Simulation summary

Crystal, Symmetry, Case, Method, Remark, Result, measured
elemental silicon-I, -, nearest-neighbor P_Si–P_Si pair, HSE06, -, net magnetic moment of the defect with charge +2 0 μB; net magnetic moment of the defect with charge +1 1 μB; net magnetic moment of the defect with charge 0 0 μB, -
Ag2PdO2, Immm, -, MS2, -, formation enthalpy -0.23 eV per atom, -
Sr2CdGeN, P21/m, -1% biaxial strain in the (001) plane, PBEsol, -, volume per atom 23.9 Å3/atom, -
Ca2Rh5GaGe2, P4/mbm, -, r²SCAN, -, plasma energy ħω_p 2.77 eV; √⟨v_F²⟩ 3.70 ×10⁵ m/s; figure of merit ρ_0λ 27.5 ×10⁻¹⁶ Ω m²; plasma frequency along the direction where it is lowest 2.11 eV; maximum Drude plasma frequency 3.75 eV; ρ_0λ along the best axis 14.1 ×10⁻¹⁶ Ω m², -
Y2Ni4IrGe3, P-4m2, -, r²SCAN, -, average QTAIM charge of Y 1.77 e; average QTAIM charge of Ni -0.40 e; average QTAIM charge of Ir -0.96 e; average QTAIM charge of Ge -0.33 e, -
Cs2MoO2S2, C2/c, "-3.6% biaxial strain in the (001) plane, other dimensions held", PBEsol, -, lowest zone-center optical phonon frequency (negative if imaginary) 26.32 cm⁻¹; average high-frequency dielectric constant 3.716; long-wavelength index of refraction (isotropic average) 1.928, -
V6RhSi, Pm-3, -, PET-OMAD-S (machine-learned potential), without LO-TO splitting, top zone-centre optical mode 341 cm⁻¹, -
ThFe2Si2, I4/mmm, -1.2% uniaxial strain along [100], r²SCAN+rVV10, -, density of states N(E) averaged over approximately E_F ± 0.2 eV 0.602 states/eV per atom, -
Ga2SbP, I-42d, -, evGW0, -, calculated band gap 1.68 eV, -
Ni3MnSe6, R3, -, r²SCAN, -, volume per atom 18.2 Å3/atom, -
Li2PbGeS3Se, Cm, -, TASK, doubtful, directional harmonic mean hole mass ⟨1/m_h*⟩⁻¹ 0.571 mₑ, -
hexagonal tungsten monocarbide, P-6m2, -, optB86b-vdW, -, isotropic modulus of rigidity 286 GPa; isotropic modulus of elasticity E 692 GPa; polycrystalline Poisson's ratio ν 0.209; C11 714 GPa; C12 239 GPa; C13 179 GPa, "shear modulus = 274 GPa (δ-WC, hexagonal), Young's modulus = 669 GPa (hexagonal), Poisson's ratio = 0.22 (hexagonal), C11 = 720 GPa (single crystal, ultrasonic pulse-echo), C12 = 254 GPa (single crystal, ultrasonic pulse-echo), C13 = 267 GPa (single crystal)"